{"compound": "Mg3Pt2PdGa3", "space_group": "P-62m", "method": "PBEsol", "remark": "doubtful", "DOS near E_F (about ±0.2 eV) [states/eV per atom]": 0.298}
{"compound": "CaRuO3", "space_group": "P6322", "method": "r2SCAN", "average volume per atom [Å³/atom]": 13.3, "measured": "CaRuO3 (Pnma): volume 11.29 Å³/atom (diffraction)"}